Formula, Space group, Theory, Result, experiment
delafossite CuAlO2, R-3m, PBEsol, lowest optical phonon at the zone centre (negative if imaginary) 154.8 cm⁻¹; mean linear thermal expansion coefficient at 300 K 6.591 10⁻⁶/K; thermal expansion coefficient across the c axis at 300 K 9.096 10⁻⁶/K; thermal expansion coefficient along the c axis at 300 K 1.580 10⁻⁶/K; mean Grüneisen parameter at 300 K 1.159; heat capacity at constant pressure at 300 K 71.36 J/(mol K), "linear thermal expansion coefficient = 11 10⁻⁶/K (delafossite, along a), linear thermal expansion coefficient = 4.1 10⁻⁶/K (delafossite, along c, 298 to 1273 K)"
NaYS₂, R3̄m, PET-OMAD-S (machine-learned potential), lowest optical phonon at the zone centre (negative if imaginary) 125.5 cm⁻¹; mean linear thermal expansion coefficient at 300 K 23.62 10⁻⁶/K; thermal expansion coefficient across the c axis at 300 K 10.40 10⁻⁶/K; thermal expansion coefficient along the c axis at 300 K 50.05 10⁻⁶/K; mean Grüneisen parameter at 300 K 1.936; heat capacity at constant pressure at 300 K 96.84 J/(mol K), -
KCdBi, P4/nmm, PBEsol, lowest optical phonon at the zone centre (negative if imaginary) 26.84 cm⁻¹; mean linear thermal expansion coefficient at 300 K 26.43 10⁻⁶/K; thermal expansion coefficient across the c axis at 300 K 24.25 10⁻⁶/K; thermal expansion coefficient along the c axis at 300 K 30.79 10⁻⁶/K; mean Grüneisen parameter at 300 K 1.375; heat capacity at constant pressure at 300 K 76.14 J/(mol K), -
half-Heusler HfPdSn, -, PET-OMAD-S (machine-learned potential), lowest optical phonon at the zone centre (negative if imaginary) 149.3 cm⁻¹; mean linear thermal expansion coefficient at 300 K 7.769 10⁻⁶/K; mean Grüneisen parameter at 300 K 1.579; heat capacity at constant pressure at 300 K 72.75 J/(mol K); entropy at 298.15 K 112.86 J/(mol K), -
PbAs₂O₆, P3̄1m, PET-OMAD-S (machine-learned potential), lowest optical phonon at the zone centre (negative if imaginary) 80.80 cm⁻¹; mean linear thermal expansion coefficient at 300 K 7.713 10⁻⁶/K; mean Grüneisen parameter at 300 K 1.077; heat capacity at constant pressure at 300 K 165.96 J/(mol K); entropy at 298.15 K 178.47 J/(mol K), -
D022 TaAl₃, I4/mmm, PET-OMAD-S (machine-learned potential), lowest optical phonon at the zone centre (negative if imaginary) 168.0 cm⁻¹; mean linear thermal expansion coefficient at 300 K 14.97 10⁻⁶/K; thermal expansion coefficient across the c axis at 300 K 14.55 10⁻⁶/K; thermal expansion coefficient along the c axis at 300 K 15.82 10⁻⁶/K; mean Grüneisen parameter at 300 K 2.329; heat capacity at constant pressure at 300 K 91.44 J/(mol K), linear thermal expansion coefficient = 11.7 10⁻⁶/K
anatase HfO₂, -, PBEsol, lowest optical phonon at the zone centre (negative if imaginary) 117.5 cm⁻¹; heat capacity at constant pressure at 300 K 57.27 J/(mol K); entropy at 298.15 K 61.44 J/(mol K), "HfO2 (phase not stated): heat capacity = 60.3 J/(mol K) (298 K), standard entropy = 59 J/(mol K) (298 K)"
C40 CrSi2, P6222, PET-OMAD-S (machine-learned potential), lowest optical phonon at the zone centre (negative if imaginary) 192.5 cm⁻¹; mean linear thermal expansion coefficient at 300 K 7.837 10⁻⁶/K; thermal expansion coefficient across the c axis at 300 K 9.018 10⁻⁶/K; thermal expansion coefficient along the c axis at 300 K 5.474 10⁻⁶/K; mean Grüneisen parameter at 300 K 1.621; heat capacity at constant pressure at 300 K 61.92 J/(mol K), "linear thermal expansion coefficient = 13 10⁻⁶/K (hexagonal), linear thermal expansion coefficient = 9.2 10⁻⁶/K (in the basal plane, 293 to 873 K), linear thermal expansion coefficient = 7.4 10⁻⁶/K (along c, 293 to 873 K), Grüneisen parameter = 2 (295 K, approximate), heat capacity = 63.58 J/(mol K) (298.15 K)"
NaSn, P4/mmm, PBEsol, lowest optical phonon at the zone centre (negative if imaginary) 113.4 cm⁻¹; mean linear thermal expansion coefficient at 300 K 30.13 10⁻⁶/K; thermal expansion coefficient across the c axis at 300 K 30.81 10⁻⁶/K; thermal expansion coefficient along the c axis at 300 K 28.76 10⁻⁶/K; mean Grüneisen parameter at 300 K 1.829; heat capacity at constant pressure at 300 K 51.60 J/(mol K), -
NaAlSi, P4/nmm, PBEsol, lowest optical phonon at the zone centre (negative if imaginary) 107.8 cm⁻¹; mean linear thermal expansion coefficient at 300 K 19.33 10⁻⁶/K; thermal expansion coefficient across the c axis at 300 K 16.90 10⁻⁶/K; thermal expansion coefficient along the c axis at 300 K 24.21 10⁻⁶/K; mean Grüneisen parameter at 300 K 1.319; heat capacity at constant pressure at 300 K 69.84 J/(mol K), -
HgZnTe₂, P4̄m2, PBEsol, lowest optical phonon at the zone centre (negative if imaginary) 29.51 cm⁻¹; mean linear thermal expansion coefficient at 300 K 6.786 10⁻⁶/K; mean Grüneisen parameter at 300 K 0.732; heat capacity at constant pressure at 300 K 97.56 J/(mol K); entropy at 298.15 K 188.48 J/(mol K), -
WC-type NbN, -, PET-OMAD-S (machine-learned potential), lowest optical phonon at the zone centre (negative if imaginary) 506.3 cm⁻¹; mean linear thermal expansion coefficient at 300 K 5.480 10⁻⁶/K; thermal expansion coefficient across the c axis at 300 K 6.366 10⁻⁶/K; thermal expansion coefficient along the c axis at 300 K 3.709 10⁻⁶/K; mean Grüneisen parameter at 300 K 1.654; heat capacity at constant pressure at 300 K 37.90 J/(mol K), "NbN (fcc, Fm-3m): linear thermal expansion coefficient = 10.1 10⁻⁶/K; NbN (phase not stated): linear thermal expansion coefficient = 10.1 10⁻⁶/K (293 to 543 K), heat capacity = 10.41 cal/(mol K) (293 K)"
Li₂CuGe, F4̄3m, PBEsol, lowest optical phonon at the zone centre (negative if imaginary) 162.1 cm⁻¹; mean linear thermal expansion coefficient at 300 K 22.01 10⁻⁶/K; mean Grüneisen parameter at 300 K 1.575; heat capacity at constant pressure at 300 K 89.88 J/(mol K); entropy at 298.15 K 104.24 J/(mol K), -
cubic SrF2, Fm-3m, PET-OMAD-S (machine-learned potential), lowest optical phonon at the zone centre (negative if imaginary) 212.5 cm⁻¹; mean linear thermal expansion coefficient at 300 K 18.93 10⁻⁶/K; mean Grüneisen parameter at 300 K 1.762; heat capacity at constant pressure at 300 K 70.20 J/(mol K); entropy at 298.15 K 82.89 J/(mol K), "linear thermal expansion coefficient = 18.1 10⁻⁶/K (fluorite, single crystal), Grüneisen parameter = 1.62 (CaF2 structure, thermodynamic), heat capacity = 69.9 J/(mol K) (295 K), standard entropy = 82.13 J/(mol K) (298 K)"
D022 NbAl₃, -, PET-OMAD-S (machine-learned potential), lowest optical phonon at the zone centre (negative if imaginary) 176.9 cm⁻¹; mean linear thermal expansion coefficient at 300 K 15.24 10⁻⁶/K; thermal expansion coefficient across the c axis at 300 K 13.31 10⁻⁶/K; thermal expansion coefficient along the c axis at 300 K 19.09 10⁻⁶/K; mean Grüneisen parameter at 300 K 2.231; heat capacity at constant pressure at 300 K 91.12 J/(mol K), -
WC-type TaN, -, PET-OMAD-S (machine-learned potential), lowest optical phonon at the zone centre (negative if imaginary) 496.2 cm⁻¹; mean linear thermal expansion coefficient at 300 K 5.427 10⁻⁶/K; thermal expansion coefficient across the c axis at 300 K 5.958 10⁻⁶/K; thermal expansion coefficient along the c axis at 300 K 4.365 10⁻⁶/K; mean Grüneisen parameter at 300 K 1.706; heat capacity at constant pressure at 300 K 38.70 J/(mol K), "TaN (hcp): linear thermal expansion coefficient = 3.6 10⁻⁶/K; TaN (phase not stated): linear thermal expansion coefficient = 3.6 10⁻⁶/K (300 to 973 K), heat capacity = 9.7 cal/(mol K) (293 K)"